Simulation summary

In the lab, Sb2Te3 (R-3m) shows a band gap of 0.28 eV.
Task: estimate the HSE result for Sb2Te3 [#12].
Answer: calculated minimum direct band gap 0.61 eV, bandgap calculated with spin–orbit coupling (SOC) 0.39 eV and calculated SOC-corrected minimum direct gap 0.48 eV

Q: What does r²SCAN give for AuNi2MnN [#123]?
A: The magnitude of m_s(Mn) with SOC is 3.28 μB.

Q: What does r2SCAN+rVV10 give for C8H4BrNO3 [Pna21]?
A: The closest H–N contact distance is 1.03 Å, the closest C–H contact distance is 1.08 Å, the closest C–O contact distance is 1.20 Å, the closest C–N contact distance is 1.34 Å, the C–C nearest-neighbor distance is 1.38 Å and the closest C–Br contact distance is 1.90 Å.

Q: What does r²SCAN give for Al2TeS4 [#87] (for T = 600 K)?
A: The lattice contribution to the thermal conductivity along a within one grain of size 100 nm is 2.0 W/m·K, the intragranular κ_lat along the b axis (grain size 100 nm) is 2.0 W/m·K and the lattice thermal conductivity along the c axis within a single 100 nm grain is 2.9 W/m·K.

Task: estimate the LDA result for Zn3S2Se [#156] ((0001) biaxial strain, ε = +3%).
Answer: calculated E_g 1.48 eV

Q: What does r2SCAN with HSE06 band edges give for Cl on O's site in MgZn7O8 [P3m1] (site 1b at 1/3 2/3 0.88, in the growth that favours it most) (remark: further charges may be stable)?
A: The formation energy at the VBM for charge state +1 is -1.76 eV.

Q: What does HSE give for Ca3Bi2O [Cmcm]?
A: The calculated E_g is 0.00 eV.

Q: What does r²SCAN give for BiFe6La12 [#204]?
A: The average La Bader charge is 0.81 e, the average Fe Bader charge is -1.27 e and the average Bi Bader charge is -1.74 e.

Experiment gives BaZrO3 (Pm-3m) a formation enthalpy of -3.689 eV/atom (298 K, Barin's thermochemical tables).
Task: estimate the GGA-PBEsol result for BaZrO3 [R-3c].
Answer: ΔE_f -3.43 eV/atom

Q: What does BLYP+U give for Cu2CdSiTe3Se [Cm] (remark: doubtful: the gap is so narrow that the bands may be inverted)?
A: The reciprocal of the direction-averaged inverse hole effective mass is 0.118 m_0.

Task: estimate the GGA-PBEsol result for VNbMoMn [P42/mmc] (on the lattice of VWMoMn).
Answer: calculated E_g 0.00 eV

Q: What does r²SCAN give for Ti2NbSb2 [Cmc21]?
A: The net magnetization is 0.00 μ_B/atom.